First-principles data

LaPt5Ge2 (Immm) was studied in DFT (r2SCAN), where its energy above hull equals 30 meV/atom, its cohesive energy equals 5.79 eV/atom, its states at Fermi level equals 0.45 per eV per atom, its unenhanced Sommerfeld coefficient equals 8.40 mJ/(mol K²), its density equals 14.7 g/cm³ and its formation energy with spin-orbit coupling equals -0.741 eV/atom.
CrB-type HfNi was studied in DFT (r2SCAN), where its energy above hull equals 0.0 meV/atom, its cohesive energy equals 6.01 eV/atom, its states at Fermi level equals 0.56 per eV per atom, its unenhanced Sommerfeld coefficient equals 2.66 mJ/(mol K²), its density equals 12.32 g/cm³ and its formation energy with spin-orbit coupling equals -0.509 eV/atom. Measurements on it find a formation enthalpy of -0.501 eV per atom (by direct synthesis calorimetry).
orthorhombic ordered Sr₀.₂₅Ca₀.₇₅Ag (Pmm2) was studied in DFT (r2SCAN), where its energy above hull equals 9 meV/atom, its cohesive energy equals 2.73 eV/atom, its states at Fermi level equals 0.61 per eV per atom, its unenhanced Sommerfeld coefficient equals 2.86 mJ/(mol K²) and its density equals 4.74 g/cm³.
cubic ErNi₄Cd (F-43m) was studied in DFT (r2SCAN), where its energy above hull equals 0.0 meV/atom, its states at Fermi level equals 0.66 per eV per atom, its unenhanced Sommerfeld coefficient equals 9.30 mJ/(mol K²) and its density equals 10.28 g/cm³.
Within DFT (r2SCAN), orthorhombic GdCo₂SiC (Cmcm) is found to have an energy above hull of 0.0 meV/atom, a cohesive energy of 5.66 eV/atom, a states at Fermi level of 0.31 per eV per atom, an unenhanced Sommerfeld coefficient of 3.60 mJ/(mol K²) and a density of 8.02 g/cm³.
orthorhombic Sc₂Pt₃Si₅ (Cmc2₁) was studied in DFT (r2SCAN), where its energy above hull equals 46 meV/atom, its cohesive energy equals 5.71 eV/atom, its states at Fermi level equals 0.16 per eV per atom, its unenhanced Sommerfeld coefficient equals 3.8 mJ/(mol K²), its density equals 8.59 g/cm³ and its formation energy with spin-orbit coupling equals -0.860 eV/atom.
Within r2SCAN+rVV10, orthorhombic Y₃ScTe₄ (Cmmm) is found to have an energy above hull of 54 meV/atom, a cohesive energy of 4.88 eV/atom, a states at Fermi level of 0.66 per eV per atom, an unenhanced Sommerfeld coefficient of 12.40 mJ/(mol K²), a density of 6.09 g/cm³ and a formation energy with spin-orbit coupling of -1.461 eV/atom.
Within r2SCAN+rVV10, orthorhombic Ba₃TaP₄ (Pnma) is found to have an energy above hull of 47 meV/atom, a cohesive energy of 4.80 eV/atom, a states at Fermi level of 0.12 per eV per atom, an unenhanced Sommerfeld coefficient of 2.24 mJ/(mol K²), a density of 5.16 g/cm³ and a formation energy with spin-orbit coupling of -1.148 eV/atom.
orthorhombic LaCo₅Ga₇ (Imm2) was studied in DFT (r2SCAN), where its energy above hull equals 63 meV/atom, its cohesive energy equals 3.92 eV/atom, its states at Fermi level equals 0.39 per eV per atom, its unenhanced Sommerfeld coefficient equals 12.1 mJ/(mol K²) and its density equals 8.05 g/cm³.
Within DFT (r2SCAN), Ni8Bi8SI (P4) is found to have an energy above hull of 1 meV/atom, a cohesive energy of 3.45 eV/atom, a states at Fermi level of 0.52 per eV per atom, an unenhanced Sommerfeld coefficient of 22.0 mJ/(mol K²), a density of 9.23 g/cm³ and a formation energy with spin-orbit coupling of -0.087 eV/atom.
monoclinic Au₄AlSn (C2/m) was studied in DFT (r2SCAN), where its energy above hull equals 69 meV/atom, its cohesive energy equals 3.57 eV/atom, its states at Fermi level equals 0.27 per eV per atom, its unenhanced Sommerfeld coefficient equals 3.90 mJ/(mol K²), its density equals 13.99 g/cm³ and its formation energy with spin-orbit coupling equals -0.149 eV/atom.
Within DFT (r2SCAN), orthorhombic Ca₄AuN₂ (Cmcm) is found to have an energy above hull of 83 meV/atom, a cohesive energy of 3.89 eV/atom, a states at Fermi level of 0.25 per eV per atom, an unenhanced Sommerfeld coefficient of 4.20 mJ/(mol K²), a density of 4.52 g/cm³ and a formation energy with spin-orbit coupling of -0.841 eV/atom.
Within DFT (r2SCAN), tetragonal YbC₂ is found to have an energy above hull of 3 meV/atom, a cohesive energy of 6.04 eV/atom, a states at Fermi level of 1.06 per eV per atom, an unenhanced Sommerfeld coefficient of 7.47 mJ/(mol K²), a density of 7.81 g/cm³ and a formation energy with spin-orbit coupling of -0.310 eV/atom. Measurements on it find a density of 8.097 g/cm³ (X-ray) and a formation enthalpy of -17.9 kcal/mol (298.15 K).
Within DFT (r2SCAN), monoclinic Ni₇Ir₃Si₄ (C2/m) is found to have an energy above hull of 101 meV/atom, a cohesive energy of 5.59 eV/atom, a states at Fermi level of 0.57 per eV per atom, an unenhanced Sommerfeld coefficient of 18.9 mJ/(mol K²), a density of 11.26 g/cm³ and a formation energy with spin-orbit coupling of -0.393 eV/atom.
Within DFT (r2SCAN), tetragonal ordered SrMg₀.₂Zn₀.₈ (P4/mmm) is found to have an energy above hull of 39 meV/atom, a cohesive energy of 1.80 eV/atom, a states at Fermi level of 0.70 per eV per atom, an unenhanced Sommerfeld coefficient of 3.30 mJ/(mol K²) and a density of 3.92 g/cm³.
Within DFT (r2SCAN), monoclinic Hf₂Ti₃C₄ (C2/m) is found to have an energy above hull of 51 meV/atom, a cohesive energy of 7.30 eV/atom, a states at Fermi level of 0.25 per eV per atom, an unenhanced Sommerfeld coefficient of 5.40 mJ/(mol K²), a density of 8.26 g/cm³ and a formation energy with spin-orbit coupling of -0.941 eV/atom.
Within DFT (r2SCAN), orthorhombic Pd₂ZrSi (Cmcm) is found to have an energy above hull of 63 meV/atom, a cohesive energy of 5.51 eV/atom, a states at Fermi level of 0.57 per eV per atom, an unenhanced Sommerfeld coefficient of 5.40 mJ/(mol K²) and a density of 8.60 g/cm³.
Within DFT (r2SCAN), orthorhombic Ni₃Cu₂Ge (Cmmm) is found to have an energy above hull of 58 meV/atom, a cohesive energy of 4.38 eV/atom, a states at Fermi level of 0.36 per eV per atom, an unenhanced Sommerfeld coefficient of 5.16 mJ/(mol K²) and a density of 9.28 g/cm³.
Within DFT (r2SCAN), orthorhombic Y₃WB₇ (Cmcm) is found to have an energy above hull of 0.0 meV/atom, a cohesive energy of 6.42 eV/atom, a states at Fermi level of 0.12 per eV per atom, an unenhanced Sommerfeld coefficient of 3.2 mJ/(mol K²), a density of 6.64 g/cm³ and a formation energy with spin-orbit coupling of -0.631 eV/atom.
Ni2Pt2Cu (Immm) was studied in DFT (r2SCAN), where its energy above hull equals 30 meV/atom, its cohesive energy equals 5.02 eV/atom, its states at Fermi level equals 0.82 per eV per atom, its unenhanced Sommerfeld coefficient equals 9.70 mJ/(mol K²), its density equals 14.82 g/cm³ and its formation energy with spin-orbit coupling equals -0.098 eV/atom.
orthorhombic CuIn (Cmcm) was studied in DFT (r2SCAN), where its energy above hull equals 80 meV/atom, its cohesive energy equals 3.13 eV/atom, its states at Fermi level equals 0.31 per eV per atom, its unenhanced Sommerfeld coefficient equals 1.46 mJ/(mol K²) and its density equals 8.49 g/cm³.
LuPd2Si2 (I4/mmm) was studied in DFT (r2SCAN), where its energy above hull equals 0.0 meV/atom, its cohesive energy equals 5.28 eV/atom, its states at Fermi level equals 0.42 per eV per atom, its unenhanced Sommerfeld coefficient equals 4.95 mJ/(mol K²) and its density equals 8.93 g/cm³.
monoclinic Sr₂Pd₆CuSi (C2/m) was studied in DFT (r2SCAN), where its energy above hull equals 102 meV/atom, its cohesive energy equals 4.21 eV/atom, its states at Fermi level equals 0.33 per eV per atom, its unenhanced Sommerfeld coefficient equals 7.7 mJ/(mol K²) and its density equals 7.54 g/cm³.
Within DFT (r2SCAN), monoclinic La₅CoGa (C2/c) is found to have an energy above hull of 99 meV/atom, a cohesive energy of 4.03 eV/atom, a states at Fermi level of 0.83 per eV per atom, an unenhanced Sommerfeld coefficient of 13.58 mJ/(mol K²) and a density of 6.53 g/cm³.